Calculated properties

According to HSE06 hybrid DFT, WSeS (Cm, #8) has a calculated direct band gap of 2.05 eV. In the lab, WSeS (alloy, P63/mmc) shows an optical gap of 1.77 eV (1 layer, micro-photoluminescence peak).
At the HSE06 hybrid DFT level, BaAu$_2$SnTe$_4$ (C222$_1$, #20) shows a calculated direct band gap of 0.98 eV.
According to HSE06 hybrid DFT, KBiHgBr$_6$ (P312, #149) has a calculated direct band gap of 3.62 eV, a calculated band gap in the presence of spin-orbit coupling of 3.06 eV and a calculated SOC-corrected minimum direct gap of 3.08 eV.
According to HSE06 hybrid DFT, SrCeN$_2$ (R$\bar{3}$m, #166) has a calculated direct band gap of 2.12 eV, a calculated band gap in the presence of spin-orbit coupling of 2.04 eV and a calculated SOC-corrected minimum direct gap of 2.04 eV.